First-principles data

NiAu6Zn5 (space group Immm) by r²SCAN => unscreened Drude ħω_p 7.10 eV, lowest bare plasma energy over all polarisations 6.79 eV, plasmonic quality factor −ε1/ε2 at 633 nm 1.4, percentage of solar radiation absorbed by an opaque slab 23 %, T_vis of a 10 nm film 30 %, width of the hyperbolic frequency range 0.00 eV
Sr2La2Cr3MoO12 (space group C2/m) by r2SCAN+U => formation energy from the elements -2.96 eV atom⁻¹
AgNiAuO4 (space group Imma) by r2SCAN+U => maximum ρλ over the transport axes 148 ×10⁻¹⁶ Ω m², charge-current spin polarization Pj 2 %
Sr3Ge4Si2 (space group C2/m) by r²SCAN => DOS(EF) 0.33 per eV per atom
double perovskite Ca2NiWO6 by r2SCAN+rVV10 => max. atomic spin moment ms 1.681 Bohr magnetons; vs lab value: ordered moment 1.94 μB (for Ni, 10 K, neutron powder diffraction)
TaVSi2Sb2 (space group P4mm) by HSE => elastic stiffness constant C33 297.0 GPa, elastic stiffness constant C44 124.7 GPa, Poisson's ratio (Voigt–Reuss–Hill average) 0.187, polycrystalline P-wave velocity 5.995 km/s, vt (polycrystal) 3.719 km/s, Debye temperature derived from elastic moduli 474.8 K
elemental fluorine (space group Cmce), at 6 GPa by rVV10 => calculated direct gap Eg,dir 2.366 eV
Pa(HPO3)2 (space group P-3m1) by r2SCAN+rVV10 shifted to the HSE06 gap => long-wavelength index of refraction 1.65, high-frequency dielectric constant ε∞ 2.71, n(589 nm) 1.66, double refraction at long wavelengths 0.054, Δn(589 nm) 0.056, Abbe number 59
CeHg2F8 (space group I-42m) by r²SCAN => formation energy relative to the convex hull 29 meV/atom, atomisation energy per atom 3.75 eV atom⁻¹, ρ_calc 6.80 g/cm^3, formation enthalpy with spin-orbit coupling -2.659 eV atom⁻¹
Sc5MgAs6 (space group C2/m) by r²SCAN => plasma frequency 2.91 eV, root-mean-square Fermi velocity 5.77 ×10⁵ m/s, ρ·λ 35.0 ×10⁻¹⁶ Ω m², lowest free-carrier plasma energy 2.87 eV, ħω_p (max) 2.95 eV, ρ × λ (best axis) 34.7 ×10⁻¹⁶ Ω m²
6H-perovskite Ba3LaIr2O9 by r²SCAN => volume per atom 15.4 Å^3/atom
BeHg3S4 (space group P-43m) by MACE-MPA-0 (machine-learned potential) => formation energy from the elements -0.32 eV atom⁻¹
RuGa3 (space group P4_2/mnm) by r²SCAN => wavenumber of the lowest-lying optical phonon at the Brillouin zone centre (negative if imaginary) 67.75 1/cm, mean κ_lat (T = 300 K) 6.042 W/mK, κph(300 K) perpendicular to the c axis 6.231 W/mK, c-axis lattice thermal conductivity at 300 K 5.662 W/mK, lattice thermal conductivity (κxx + κyy + κzz)/3 at 300 K with one isotope per element 6.139 W/mK; vs lab value: thermal conductivity 7 W/(m K) (300 K, less the electrons' part, lattice part)
CaAl (space group Pmmn) by r²SCAN => lightness in the CIE L*a*b* color space 80, colour parameter a* 2, CIELAB b* (+ yellow, − blue) 2, C* value in CIELAB color space 3
SrCaNiGa (space group R3m) by r2SCAN+rVV10 => maximum ρλ over the transport axes 19.5 ×10⁻¹⁶ Ω m²
KBiS2 (space group R-3m) by r2SCAN and r2SCAN+rVV10 => highest polar LO phonon frequency 277 1/cm